compound & symmetry & case & method & remark & computed Eg [eV] & measured \\
\hline
PbGeO4 & Pbcn & - & HSE06 & - & 1.25 & - \\
Al5AsP4 & R3m & - & B1WC & - & 2.10 & - \\
Ba2O6ScZr & Fm-3m & - & MS-B86bl & - & 0.00 & - \\
Ag2HgSnSTe3 & Cm & at 6 GPa & CAM-B3LYP+SOC & - & 2.87 & - \\
BaO4PdSr & I4mm & - & HSE06 & - & 0.12 & - \\
BCoO3 & P-1 & - & HSE06 & - & 3.33 & - \\
AuLa2Pt & Pmc21 & - & HSE06 & - & 0.00 & - \\
Ag2BaSn2 & I4/mmm & - & r2SCAN+rVV10 & - & 0.00 & - \\
SrRu2SiAs & I4mm & - & PBEsol+DMFT & - & 0.00 & - \\
Cl6RbSn2Tl & R3 & on the lattice of RbTlPb2Cl6 & HSE06 & - & 3.27 & - \\
Sr3GeO & Pnma & - & HSE06 & - & 0.86 & - \\
BiInS2 & C2/m & at 2 GPa & HSE06 & - & 0.00 & - \\
PdSc2Si2 & P4/mbm & - & HSE06 & - & 0.00 & - \\
Hf2Co3Al & P-3m1 & - & r²SCAN & - & 0.00 & - \\
NiO8V3 & C2 & - & HSE06 & - & 2.33 & - \\
Cs2SiSnTe4 & P21/c & - & r2SCAN+rVV10 & - & 1.62 & - \\
La4Sc & I4/mmm & (110) surface, 10.2 Å film & GGA-PBEsol & - & 0.00 & - \\
O8SnTi3 & P2 & - & HSE06 & - & 4.06 & - \\
rock-salt CaTe & Fm-3m & -2.4% biaxial strain in the (001) plane & PBEsol0 & - & 2.71 & unstrained CaTe (Fm-3m): optical gap 4.1 eV \\
Sc2YAlN4 & Cm & on the lattice of Sc2InAlN4 & HSEsol & - & 1.13 & - \\
Ge3MgSr & Cmcm & - & HSE06 & - & 0.00 & - \\
Bi2BrF5 & Immm & - & HSE06 & - & 4.58 & - \\
B2 MnNi & Pm-3m & +1.5% uniaxial strain along [001] & BLYP & - & 0.00 & unstrained MnNi (L1_0, P4/mmm): band gap 0 eV (a metal, no gap) \\
AgSbTe & Pnma & - & r2SCAN+rVV10 & - & 0.00 & - \\
NbRe2Ta3 & P4/mmm & - & HSE06 & - & 0.00 & - \\
Al3C6Ga5 & Pm & - & HSE06 & - & 1.55 & - \\
AgAs3Mg4O12 & I-42d & - & HSE06 & - & 3.93 & - \\
H6Pr4Se15Th6 & P-6 & - & HSE06 & 4f levels left out & 1.71 & - \\
α-OPb & P4/nmm & - & r2SCAN+rVV10 & - & 1.49 & band gap 1.94 eV (an indirect gap, at 300 K, by optical absorption, on a single crystal) \\
GePt3Sr4 & Pmm2 & - & r²SCAN & - & 0.00 & - \\
S2Zr5 & C2/c & - & r²SCAN & - & 0.00 & - \\
V2CrMo & P4/mmm & - & HISS & - & 0.00 & - \\